hexagonal AgLiP2Sr2 in P-6m2
functional: BEEF-vdW
V/N: 23 Å^3/atom

rhombohedral BaO2Zn in R-3m
functional: LDA+U
V/N: 21 Å^3/atom
experiment: BaO2Zn (P3121): volume 17.00 Å³/atom (diffraction)

monoclinic As3Cd3PbSb3Sn2 in Cm
functional: r2SCAN
V/N: 32 Å^3/atom

monoclinic Ge3Yb2Zn3 in C2/m
functional: r2SCAN
V/N: 19 Å^3/atom

orthorhombic Au5SbSr6 in Immm
functional: r2SCAN
V/N: 29 Å^3/atom

orthorhombic CClN3Y2 in Cmmm
functional: r2SCAN
V/N: 16 Å^3/atom

Ga5Al2P3Sb4 in R3m, -3% biaxial strain in the (0001) plane
functional: PET-OMAD-S (machine-learned potential)
V/N: 24 Å^3/atom

tetragonal Mg30O32SnV in P4/mmm
functional: r2SCAN+U
V/N: 10 Å^3/atom

orthorhombic B2Co2Nb in Fmmm
functional: PBEsol
V/N: 9 Å^3/atom

orthorhombic As2Si2Zr5 in Cmce
functional: r2SCAN
V/N: 19 Å^3/atom

rhombohedral AgBa2Fe in R3m
functional: PBEsol
V/N: 36 Å^3/atom

tetragonal CrHf2Rh in P4/mmm
functional: PBEsol
V/N: 16 Å^3/atom